Computed values

Ca3BrCl5 (Cmmm, orthorhombic); HSE06 hybrid DFT; calculated direct band gap: 6.45 eV; calculated band gap in the presence of spin-orbit coupling: 6.42 eV
LiPbBrCl2 (Cmcm, orthorhombic); HSE06 hybrid DFT; calculated direct band gap: 4.65 eV; calculated band gap in the presence of spin-orbit coupling: 3.98 eV; calculated minimum direct band gap with spin-orbit coupling: 4.04 eV
TlMgVCl6 (C2/c, monoclinic); r²SCAN+U+rVV10; calculated direct band gap: 1.39 eV; calculated band gap in the presence of spin-orbit coupling: 1.35 eV
KIn3Ga2O8 (R-3m, rhombohedral); HSE06 hybrid DFT; calculated direct band gap: 3.41 eV
Bi3InMo2O12 (C2/c, monoclinic); HSE06 hybrid DFT; calculated direct band gap: 3.99 eV; calculated band gap in the presence of spin-orbit coupling: 3.77 eV; calculated minimum direct band gap with spin-orbit coupling: 3.80 eV
C6H20BGaO (P-1, triclinic); HSE06 hybrid DFT; calculated direct band gap: 7.08 eV; calculated band gap in the presence of spin-orbit coupling: 7.05 eV
C11H8N2OPbS (P-1, triclinic); HSE06 hybrid DFT; calculated direct band gap: 3.13 eV; calculated band gap in the presence of spin-orbit coupling: 3.04 eV; calculated minimum direct band gap with spin-orbit coupling: 3.08 eV
Rb2PdF5 (P4/mmm, tetragonal); HSE06 hybrid DFT; calculated direct band gap: 2.99 eV
C16H14N4NiO6S4 (P-1); HSE06 hybrid DFT; calculated direct band gap: 2.80 eV; calculated band gap in the presence of spin-orbit coupling: 2.61 eV
LiLuW2O8 (P2/c, monoclinic); HSE06 hybrid DFT; calculated direct band gap: 5.24 eV
Ba3ZnGe2O8 (P-3m1, trigonal); HSE06 hybrid DFT; calculated direct band gap: 5.30 eV; calculated band gap in the presence of spin-orbit coupling: 5.14 eV
K5TeO6 (C2/m, monoclinic); HSE06 hybrid DFT; calculated direct band gap: 0.69 eV
Hg2Mo2O7 (P2/c, monoclinic); HSE06 hybrid DFT; calculated direct band gap: 3.36 eV; calculated band gap in the presence of spin-orbit coupling: 3.17 eV; calculated minimum direct band gap with spin-orbit coupling: 3.36 eV
beta-RuP4 (P-1, triclinic), on the r2SCAN structure; G₀W₀@r²SCAN, plus r²SCAN's shift by spin-orbit coupling; calculated direct band gap: 1.81 eV [lab value: band gap 0.64 eV (h, triclinic, powder, 400 to 550 K, thermal gap, twice the resistivity activation energy, resistivity vs temperature)]
K3AuSe2 (R-3c); HSE06 hybrid DFT; calculated direct band gap: 3.27 eV; calculated band gap in the presence of spin-orbit coupling: 3.02 eV; calculated minimum direct band gap with spin-orbit coupling: 3.12 eV
LuIrO4 (C2/m); r2SCAN meta-GGA; calculated direct band gap: 0.26 eV
C12H11ClN4O (P-1, triclinic); HSE06 hybrid DFT; calculated direct band gap: 3.65 eV; calculated band gap in the presence of spin-orbit coupling: 3.60 eV
CuSb2F12 (P-1); r²SCAN+U+rVV10; calculated direct band gap: 3.03 eV; calculated band gap in the presence of spin-orbit coupling: 3.02 eV
CaTaO2N (Pmc21, orthorhombic), on the r2SCAN structure; G₀W₀@r²SCAN; calculated direct band gap: 3.02 eV [lab value: CaTaO2N (Pnma): optical gap 2.4 eV (powder, diffuse reflectance onset)]
UOF4 (R3m); r2SCAN meta-GGA; calculated direct band gap: 2.87 eV; calculated band gap in the presence of spin-orbit coupling: 2.42 eV
CuInSeS (I212121, orthorhombic); HSE06 hybrid DFT; calculated direct band gap: 0.98 eV [lab value: CuInSeS (I-42d): band gap 1.25 eV (powder, diffuse reflectance)]
Li2TaSbO6 (R3); r2SCAN meta-GGA; calculated direct band gap: 4.24 eV; calculated band gap in the presence of spin-orbit coupling: 3.84 eV
Ba3PbHf2O9 (P-3m1, trigonal); HSE06 hybrid DFT; calculated direct band gap: 4.70 eV; calculated band gap in the presence of spin-orbit coupling: 4.48 eV; calculated minimum direct band gap with spin-orbit coupling: 4.73 eV
Zn3As2 (P42/nmc, tetragonal), on the r2SCAN structure; r²SCANh; calculated direct band gap: 0.71 eV [lab value: Zn3As2 (I41/acd): band gap 1.0 eV]